HfMn in Fd-3m was studied in r²SCAN, where its net spin moment equals 0.01 Bohr magnetons per atom.

BaGaTe5Tl in I4/mcm, No. 140 was studied in r2SCAN+rVV10, where its net spin moment equals 0.00 Bohr magnetons per atom.

Nb3Co8Pt in P3m1 (at 3 GPa) was studied in PBEsol, where its net spin moment equals 0.13 Bohr magnetons per atom.

Within r²SCAN, AuGaSb4Si2 in I-4, No. 82 is found to have a net spin moment of 0.00 Bohr magnetons per atom.

Within HLE17, Fe3N (triiron nitride) in P-6m2, No. 187 is found to have a net spin moment of 1.65 Bohr magnetons per atom. Experiment gives Fe3N (P6322) a net moment of 1.5 μB/atom.

P2Rh5Tb2 in P4/mmm, No. 123 was studied in r²SCAN (remark: 4f moments left out), where its net spin moment equals 0.00 Bohr magnetons per atom.

Sn2Sr in P-3m1, No. 164 was studied in r2SCAN+rVV10, where its net spin moment equals 0.00 Bohr magnetons per atom.

Within AM05, Fe2Mo3O8 in P63mc, No. 186 (remark: in its own antiferromagnetic order) is found to have a net spin moment of 0.00 Bohr magnetons per atom.

ScZr2 in R-3m was studied in r²SCAN, where its net spin moment equals 0.00 Bohr magnetons per atom.

K2InSb in Cmcm was studied in r²SCAN, where its net spin moment equals 0.00 Bohr magnetons per atom.

Within r²SCAN, SnTiV2 in P42/mmc, No. 131 is found to have a net spin moment of 0.00 Bohr magnetons per atom.

Al3Ca2FeSc2 in P4/mmm, No. 123 was studied in r²SCAN, where its net spin moment equals 0.30 Bohr magnetons per atom.